Computed values

[r²SCAN] GdBiO4 in C2/c: max. atomic-sphere spin moment m_s = 6.87 μ_B
[r2SCAN+U] K3UO4 in P2/c: max. atomic-sphere spin moment m_s = 0.88 μ_B
[r2SCAN+rVV10] Rb3Re2OBr10 in I4/mmm: max. atomic-sphere spin moment m_s = 1.02 μ_B
[r²SCAN] ZrFePt6 in P4/mmm: max. atomic-sphere spin moment m_s = 3.66 μ_B
[r²SCAN] Ba3MgRe2O9 in P-3m1: max. atomic-sphere spin moment m_s = 0.69 μ_B
[r2SCAN+U] dibarium ferrite (Ba2Fe2O5) in C2/c: max. atomic-sphere spin moment m_s = 3.58 μ_B, ΔE (lowest non-altermagnetic order minus lowest altermagnetic order) = -149 meV per magnetic atom [experiment: BaFeO2.5 (monoclinic vacancy-ordered perovskite, P21/c): ordered moment 3.8 μB (for Fe, 300 K, neutron powder diffraction)]
[r²SCAN] Na3Bi2NpS6 in C2/m: max. atomic-sphere spin moment m_s = 3.66 μ_B
[r2SCAN+U] Cs2UI6 in Fm-3m: max. atomic-sphere spin moment m_s = 2.05 μ_B
[r²SCAN] V3AsSe3 in P6_3/m: max. atomic-sphere spin moment m_s = 1.64 μ_B
[r²SCAN] RbCoVSe3 in P21/m: max. atomic-sphere spin moment m_s = 2.04 μ_B
[r2SCAN+U] K2Co(OH)6 in R-3: max. atomic-sphere spin moment m_s = 1.01 μ_B
[r²SCAN] Y4HfIn5 in P4/mmm: max. atomic-sphere spin moment m_s = 0.40 μ_B
[r²SCAN] Li3Pa3HfSe8 in R-3m: max. atomic-sphere spin moment m_s = 1.27 μ_B
[r²SCAN] Mn3CoAsP3 in Pm: max. atomic-sphere spin moment m_s = 2.52 μ_B
[r²SCAN] RbKIrF6 in P312: max. atomic-sphere spin moment m_s = 0.53 μ_B